Simulation summary

HSE06 predicts that BaPd8O16 (space group Pc) has a calculated band gap of 0.14 eV.
HSE12s gives Fe3IrN (space group Pm-3m, No. 221) a calculated band gap of 0.00 eV.
HSE06 predicts that Ag2Cu2NpS4 (space group C2/m, No. 12) has a calculated band gap of 1.33 eV.
HSE06 gives Li2SnBr6 (space group R-3) a calculated band gap of 3.18 eV.
HSE06 predicts that Ca2Rh3IrGe4 (space group P-4m2, No. 115) has a calculated band gap of 0.00 eV.
ωB97X gives NBrCl (space group P-1) (+2.4% biaxial strain in the (100) plane) a calculated band gap of 8.16 eV.
HSE06 gives Sr2MnO3Cl (space group P4/nmm, No. 129) a calculated band gap of 0.78 eV.
HSE06 predicts that ordered Mg0.8Zn0.2S0.8Se0.2 (space group R3m, No. 160) has a calculated band gap of 3.31 eV.
HSE06 gives Hg2CdTeSe2 (space group Cmc21, No. 36) a calculated band gap of 0.46 eV.
HSE06 predicts that Ta5W4Mo (space group P4/mmm) (+1.5% uniaxial strain along [110]) has a calculated band gap of 0.00 eV.
HSE06 gives CH3O3PSn (space group P21/c, No. 14) a calculated band gap of 4.90 eV.
HSE06 predicts that orthorhombic perovskite ScAlO3 has a calculated band gap of 6.57 eV.
r²SCAN gives KCd4P3 (space group R-3m, No. 166) a calculated band gap of 0.34 eV.
mTASK predicts that 2H-MoSe2 (structure relaxed with r2SCAN+rVV10) has a calculated band gap of 1.30 eV. When it is measured, the band gap is 1.1 eV (2H, indirect).
HSE06 gives a configurationally random alloy of YTi0.25Al0.75O3 (space group Pnma, No. 62) a calculated band gap of 2.52 eV.
rMGGAC gives trigonal Se (space group P3121, No. 152) ((11-20) biaxial strain, ε = +0.8%) a calculated band gap of 1.52 eV. Measurements on unstrained Se (P3121) find a band gap of 1.89 eV (300 K).
B3PW91 predicts that BaAg2TiF8 (space group P2/m, No. 10) has a calculated band gap of 3.89 eV.
r2SCAN+rVV10 predicts that ordered Hg0.25Cd0.75Te (space group I-42m, No. 121) has a calculated band gap of 0.74 eV. When Hg0.25Cd0.75Te (alloy, F-43m) is measured, the optical gap is 1.03 eV (film, electrodeposited, annealed at 300 C, optical absorption).
LDA predicts that 2H-WTe2 (space group P63/mmc, No. 194) (+0.8% [0001] uniaxial strain) has a calculated band gap of 0.75 eV. Experimentally, WTe2 (Pmn21) has a band gap of 0.07 eV (nanostructure, 1 layer, micro-focus laser ARPES at 30-40 K).
r²SCAN predicts that SnSiC (space group Cm, No. 8) has a calculated band gap of 0.00 eV.
HSE06 gives TiMoS2Te2 (space group P-6m2) a calculated band gap of 0.00 eV.
HSE06 predicts that SrScCuTe3 (space group Cmcm, No. 63) has a calculated band gap of 0.99 eV.
an optimally tuned hybrid with spin-orbit coupling predicts that Lu2MoO6 (space group C2/c) has a calculated band gap of 4.06 eV.
HSE06 predicts that GaS (space group Pnnm) has a calculated band gap of 3.00 eV. As measured, GaS (beta, hexagonal layered, P63/mmc) has a band gap of 2.62 eV (single crystal, 10 K, optical transmission).
r²SCAN predicts that Sr3Rh2Zn3 (space group Pnma, No. 62) has a calculated band gap of 0.00 eV.
LDA predicts that Y2GaSi2 (space group P4/mbm, No. 127) has a calculated band gap of 0.00 eV.
SCAN gives SrAg2S2 (space group P-3m1, No. 164) a calculated band gap of 1.22 eV.
HSE06 gives Ir2RhCo4Ni (space group P4/mmm) a calculated band gap of 0.00 eV.
r²SCAN predicts that WCo4Ni15 (space group P4/mmm, No. 123) has a calculated band gap of 0.00 eV.
r²SCAN gives Lu5Co3 (space group P4/ncc) a calculated band gap of 0.00 eV.
HSE06 gives Ce(HCO2)3 (space group R3m) a calculated band gap of 4.33 eV.
HSE06 predicts that Tl2CaMgBr6 (space group R-3, No. 148) has a calculated band gap of 4.70 eV.